Calculated properties

SrSc2F8 in C2/m by DFT (r2SCAN) → calculated band gap 6.25 eV
PHF2 in Pnma by hybrid DFT (HSE06) → calculated band gap 4.75 eV
AlBPSb in P3m1 by DFT-PBEsol → calculated band gap 0.60 eV
zincblende boron nitride by r2SCAN+D3(BJ) → calculated band gap 5.02 eV [experiment: band gap 6.4 eV (zincblende, 300 K)]
YPaIr2Ge4 in Immm by DFT (r2SCAN) → calculated band gap 0.00 eV
Au in Fm-3m, (111) surface, 9.5 Å film by DFT (LDA) → calculated band gap 0.00 eV [experiment: bulk Au (Fm-3m): band gap 0 eV (a metal, no gap)]
BPO4 (boron phosphate) in Pc by hybrid DFT (HSE06) → calculated band gap 9.17 eV
NdYSbTe3 in Pm by r2SCAN+rVV10 (remark: 4f levels left out) → calculated band gap 0.00 eV
Li2O (lithium oxide) in Fm-3m, -1.2% biaxial strain in the (111) plane by PBE+D3 → calculated band gap 5.12 eV [experiment: unstrained Li2O (Fm-3m): band gap 8.0 eV]
olivine-type calcium orthogermanate by DD-r2SCANH with spin-orbit coupling → calculated band gap 7.24 eV
wurtzite germanium carbide, +1% biaxial strain in the (0001) plane by GFN1-xTB (tight binding) → calculated band gap 2.85 eV
CsMgF3 in Pm-3m by HSE06@PBE → calculated band gap 9.15 eV
zincblende aluminum phosphide in F-43m, -1.5% biaxial strain in the (001) plane by GW (G₀W₀@PBE) → calculated band gap 2.18 eV [experiment: unstrained AlP (zincblende, F-43m): band gap 2.45 eV (298 K, indirect)]
K2Au5P2 in R-3m by DFT (r2SCAN) → calculated band gap 0.00 eV
NaInO2 in R-3m by PBE0@PBE → calculated band gap 4.19 eV [experiment: band gap 3.9 eV (powder)]
rocksalt sodium chloride in Fm-3m, at 8 GPa by GW (G₀W₀@PBEsol) → calculated band gap 8.87 eV [experiment: NaCl (Fm-3m) at ambient pressure: band gap 8.5 eV]